First-principles data

When Ra2LaPaO6 (C2/m) is calculated with r²SCAN, the hole band mass in a direction inclined at 9° to [001] is 1.0 m₀, the m_h* (∥ b) is 1.1 m₀ and the hole eff. mass (9° from bc-plane normal) is 2.7 m₀.
When Ti3Si (Pmmn) is calculated with r²SCAN, the cell volume per atom is 15 Å³/atom.
When BaSr2Ca5 (Pbam) is calculated with r²SCAN, the magnetisation μ_0M is 0.002 T and the spin polarization ratio at the Fermi level is 2 %.
When Ta2Ni3Ir3 (Pmmm) is calculated with r²SCAN, the Fermi-level density of states g(E_F) in the presence of SOC is 0.41 per eV per atom and the cohesive energy per atom with spin-orbit coupling (SOC) is 6.52 eV per atom.
We ran r²SCAN on InPS2Se2 (C2) and found that its minimum optical phonon frequency ω_min at the Γ point (imaginary modes negative) is 52.88 1/cm, its relative permittivity ε_r (electronic contribution, averaged over directions) is 5.684 and its zero-frequency electronic refractive index (directional average) is 2.384.
We ran r2SCAN+U on MnPtF6 (R-3) and found that its electric field gradient V_zz at Mn is -1.05 ×10²¹ V/m², its asymmetry parameter of the electric field gradient at Mn is 0.00, its unsigned quadrupole coupling constant (QCC) of Mn is 8.35 MHz, its highest zero-field quadrupole resonance frequency of the Mn nuclei is 2.50 MHz, its electric field gradient V_zz at F is 22.0 ×10²¹ V/m² and its asymmetry parameter of the electric field gradient at F is 0.15.
We ran r²SCAN on Cd3Zn5S4Se4 (P3m1) (at 2 GPa) and found that its electron band mass is 0.16 m₀.
We ran r²SCAN on rock-salt GeS (Fm-3m) and found that its magnetic moment is 0.0 μ_B/atom.
When a (010)-oriented surface of ZrNiGe (Pnma) (5.8 Å film) is calculated with r²SCAN, the average distance from each atom to its closest neighbor is 2.466 Å, the geometric slab thickness excluding atomic radii is 4.226 Å and the separation of the closest pair of atoms is 2.335 Å.
When the tetragonal InGaP2(001) [zincblende (100)]/tetragonal ZnSnAs2(100) interface, coincidence cell 4 is calculated with r2SCAN+rVV10, the W_sep is 2.09 J m-2, the closest atomic contact across the interface is 2.36 Å and the interface dipole energy is 0.25 eV.
When a scandium interstitial in ScVO4 (Cmcm) is calculated with r2SCAN with HSE06 band edges (remark: further charges may be stable), the transition level ε(+2/+3) measured from the VBM is 2.99 eV, the transition level ε(+2/+3) measured down from the CBM is 1.64 eV, the transition level ε(+1/+2) measured from the VBM is 3.41 eV, the transition level ε(+1/+2) measured down from the CBM is 1.22 eV and the transition level ε(0/+1) measured from the VBM is 3.98 eV.
When K4ZnSi2O7 (P-1) is calculated with r²SCAN, the hull distance is 74 meV atom⁻¹, the atomization energy per atom is 4.79 eV per atom and the crystallographic density D_x is 2.77 g cm⁻³.
When K2MnO4 (Pnma) is calculated with r2SCAN+U, the cell volume per atom is 16 Å³/atom. In experiments on K2MnO4 (Pnma), the volume is 16.65 Å³/atom (diffraction).
When MoSi2C3 (P3m1) is calculated with r²SCAN (remark: without LO-TO splitting), the highest-frequency Γ mode without LO–TO splitting is 793 1/cm.
We ran r²SCAN on W3Ni2Ir2 (Cmmm) and found that its worst-axis ρ_0λ is 28.4 ×10⁻¹⁶ Ω m².
We ran AM05 on geikielite (MgTiO3) (R-3) (-3.6% uniaxial strain along [1-100]) and found that its cell volume per atom is 10 Å³/atom. In experiments on unstrained MgTiO3 (R-3), the volume is 10.25 Å³/atom (diffraction).
When the tetragonal ZrO2(001)/cubic Ca2Ta2O7(100) interface is calculated with r2SCAN+rVV10, the minimum distance across the interface d_min is 2.00 Å and the interface dipole potential is -0.973 eV.
When Ca6CuGa5 (Cmmm) is calculated with r²SCAN, the absorption cross section per unit volume of a small sphere in water from 400 to 700 nm is 27 μm²/μm³ and the absorption cross section per unit volume of a small sphere in water from 700 to 1350 nm is 5.9 μm²/μm³.
When PaCuP2 (I4/mmm) is calculated with r²SCAN, the computed bandgap energy is 0.0 eV.
When Y3Mg2Ag (P4/mmm) is calculated with r²SCAN, the reflectance dip wavelength is 450 nm and the reflectance R(λ_dip) is 47 %.
We ran r2SCAN+rVV10 on amorphous (ZnO)0.428(In2O3)0.189(ZrO2)0.314(Ga2O3)0.069 (remark: a learned potential made the glass) and found that its mass density ρ_m is 5.91 g cm⁻³.
When BaZnTiSe4 (P4/nbm) (at 300 K) is calculated with r2SCAN+rVV10, the third-order anharmonic force in classically sampled thermal configurations as a percent of the harmonic force is 18, the four-phonon scattering as a percentage of all scattering of heat-carrying phonons is 8 and the wave-like tunneling share of κ_L in percent is 6.
We ran r²SCAN on Ni2GeS3 (Cc) and found that its electronic density of states at the Fermi level N(E_F) is 0.62 per eV per atom.
When a (2-1-13)-oriented surface of Zr4O (R-3) is calculated with PBEsol, the WF is 3.7 eV.
When CaAgBiCl6 (P-31c) is calculated with r2SCAN+rVV10, the Ag 4d orbital occupancy per atom is 9.9, the occupied Ag 4d band center relative to the valence band maximum is -1.44 eV, the Bi 6s orbital occupancy per atom is 2.0, the occupied Bi 6s band center relative to the valence band maximum is -9.38 eV, the Bi 6p orbital occupancy per atom is 1.8 and the Cl 3p orbital occupancy per atom is 5.6.
We ran r²SCAN on the (101) surface of Fe5SiB2 (I4/mcm) (ending in half a plane of Si over Fe) and found that its WF is 4.5 eV.
We ran HSE06 on Ac2NiCoO6 (R-3) and found that its highest Ni on-site moment magnitude within atom-centered spheres is 1.58 μB and its highest Co on-site moment magnitude within atom-centered spheres is 1.43 μB.
We ran r²SCAN on LiZnNO4 (I-4) and found that its cell volume per atom is 10 Å³/atom.
When CuHfSnS4 (Imma) is calculated with r²SCAN, the real permittivity ε′ at 633 nm is 7.5 and the imaginary relative permittivity (2nk) at 633 nm is 9.2.
When Ca2TiO4 (Pnma) (at 300 K) is calculated with r²SCAN, the median free path ℓ of the phonons that carry heat is 36 nm, the median group velocity of heat-carrying phonons is 3.5 km/s and the median relaxation time of heat-carrying phonons is 8.9 ps.
When LiBaAs (P-6m2) is calculated with r2SCAN + SOC (remark: The undoped crystal's own electrons and holes change the coefficient by 10 μV/K or more up to 10¹⁸ per cm³ at 900 K, and the second set's often at heavier doping and lower temperature too. Those values hang on the gap, and on giving electrons and holes the same relaxation time. r2SCAN usually makes a gap too narrow. HSE06 gives these bands a gap of 1.20 eV), the ratio of electrical conductivity to relaxation time at 600 K without doping is 0.00034 ×10¹⁸ per Ω m s and the ratio of electrical conductivity to relaxation time at 900 K without doping is 0.016 ×10¹⁸ per Ω m s.
We ran HSE06 on iridium replacing rhodium in LiRhGa2 (Fm-3m) (1 in 8) and found that its substitutional energy is 0.3 eV.